DFT results

Crystal, Space group, System, Method, Remark, Result, experimental value
CoCu2LaRa2O7, "Pmmm, #47", -, r2SCAN+U, -, Cu-site V_zz -8.94 ×10²¹ V/m²; EFG asymmetry parameter η at the Cu site 0.04; magnitude of the Cu quadrupole coupling constant 47.6 MHz; highest-frequency Cu NQR line 23.8 MHz; Co-site V_zz -12.4 ×10²¹ V/m²; EFG asymmetry parameter η at the Co site 0.44, -
PdNiMg2, "P4/mmm, #123", -, DFT (r2SCAN), -, C11 123 GPa; C12 84.4 GPa; C13 89.6 GPa; C33 124 GPa; C44 70.5 GPa; C66 71.0 GPa, -
antifluorite Mg2C, -, -, Boltzmann equation in r2SCAN, -, "off-diagonal fraction κ_OD/κ_L at room temperature (BTE, r2SCAN) 3.00 %; lattice thermal conductivity anisotropy ratio κ_max/κ_min at room temperature (BTE, r2SCAN) 1.00; lattice thermal conductivity along the least conductive direction at room temperature (BTE, r2SCAN) 30.70 W/m-K; mean relative phonon linewidth at room temperature (BTE, r2SCAN) 2.70 %; average κ_L (r2SCAN, 300 K) 30.7 W/m-K", -
C18H14ClN3O3, P-1, -, r2SCAN+rVV10, -, mean C Bader volume 9.3 Å³; mean H Bader volume 4.9 Å³; mean O Bader volume 17.4 Å³; mean N Bader volume 18.0 Å³; mean Cl Bader volume 31.6 Å³, -
KMgBi, P4/nmm, holes, HSE06 + SOC, -, maximum S²σ/τ at 900 K for abs(S) ≥ 100 μV/K 18 ×10¹⁰ W/(m K² s), -
FeZr6Si2, "P-62m, #189", -, DFT (r2SCAN), -, magnon bandwidth W 146 meV, -
PdMg, "P4/mmm, #123", -, DFT (r2SCAN), -, electronic DOS at the Fermi energy 0.34 per eV per atom, -
Nb2Ba5O10, "Cmc21, #36", "(110) slab, terminated by half a layer of Ba4O2, with O beneath", DFT (r2SCAN), -, surface energy γ 0.70 J/m^2, -
VAlO4, "Cmcm, #63", -, DFT (r2SCAN), -, mean Bader charge on aluminum atoms 2.60 e; mean Bader charge on vanadium atoms 2.29 e; mean Bader charge on oxygen atoms -1.22 e, -
SnHf2, "I4/mcm, #140", -, PET-OMAD-S (machine-learned potential), -, V/N 21.7 Å³/atom, -
Au, "Fm-3m, #225", -, revPBE, -, V/N 18.4 Å³/atom, "volume 16.88 Å³/atom (293 K, diffraction)"
Zn3Hf5, "P4/mmm, #123", -, DFT (r2SCAN), "metallic, and in good metals electrons carry most of the heat", Pugh's ratio B/G 2.03; compressional wave velocity 4.08 km/s; S-wave velocity V_S 2.23 km/s; Debye sound velocity v_D 2.48 km/s; Debye temperature 277 K; minimum lattice thermal conductivity 0.67 W/m-K, -
Cd3MgS3Se, "P3m1, #156", "(11-20) slab, slab thickness = 6.2 Å", hybrid DFT (HSE06), -, VBM depth below vacuum 6.55 eV, -
HoMn2O5, Pbam, -, r2SCAN+U, -, net magnetic moment excluding 4f moments 0.00 μB per formula unit, -
ZrPS, "P4/nmm, #129", -, DFT (r2SCAN), -, mean Zr Bader volume 12.5 Å³; mean P Bader volume 17.0 Å³; mean S Bader volume 21.6 Å³, -
orthorhombic GeS2, Fdd2, at 300 K, r2SCAN+rVV10, -, frequency at 50% cumulative lattice thermal conductivity 32 cm^-1; frequency at 90% cumulative lattice thermal conductivity 192 cm^-1, -
3R-ZrCl2, "R3m, #160", electrons in the conduction band, HSE06 + SOC, -, 600 K Seebeck coefficient when doped to 1e+18 carriers per cubic centimeter -703 uV/K; 600 K Seebeck coefficient when doped to 1e+19 carriers per cubic centimeter -505 uV/K; 600 K Seebeck coefficient when doped to 1e+20 carriers per cubic centimeter -309 uV/K; 600 K Seebeck coefficient when doped to 1e+21 carriers per cubic centimeter -131 uV/K, -
VK2Br4Cl2, "C2/m, #12", -, r2SCAN+U+rVV10, -, mean atomic spin moment of vanadium including its induced spin density 1 μ_B, -
CoCl3F4, "P-1, #2", -, r2SCAN+U+rVV10, -, Co 3d orbital occupancy per atom 6.6; centroid of the occupied Co 3d PDOS (E_F = 0) -4.49 eV; Cl 3p orbital occupancy per atom 4.6; centroid of the occupied Cl 3p PDOS (E_F = 0) -2.90 eV; F 2p orbital occupancy per atom 5.6; centroid of the occupied F 2p PDOS (E_F = 0) -2.35 eV, -
Rh2UGe2, "I4/mmm, #139", -, DFT (r2SCAN), -, real permittivity ε′ at 633 nm -0.06; Im(ε) at 633 nm 17, -
CoCaNa2O4, "I-4, #82", -, r2SCAN+U, -, magnitude of the Co quadrupole coupling constant 52.4 MHz; highest-frequency Co NQR line 11.2 MHz; O-site V_zz 8.14 ×10²¹ V/m²; EFG asymmetry parameter η at the O site 0.64; magnitude of the O quadrupole coupling constant 5.04 MHz; highest-frequency O NQR line 1.42 MHz, -
Ir5CrTi6, "Cmmm, #65", -, DFT (r2SCAN), -, bulk resistivity times mean free path along the axis where the product is largest 20.6 ×10⁻¹⁶ Ω m², -
Ir4BiS8, "C2/m, #12", -, DFT (r2SCAN), -, interband contribution to ε_2 at 0.5 eV 0.02; interband contribution to ε_2 at 0.75 eV 0.90; interband contribution to ε_2 at 1 eV 2.0; interband contribution to ε_2 at 1.25 eV 3.2; interband contribution to ε_2 at 1.5 eV 5.3; interband contribution to ε_2 at 2 eV 11, -
zinc-blende InAs, F-43m, -, "r2SCAN with the gap of HSE06, with independent particles", -, "extinction coefficient k of the film at 365 nm 1.45; n (film, λ = 365 nm) 3.17", -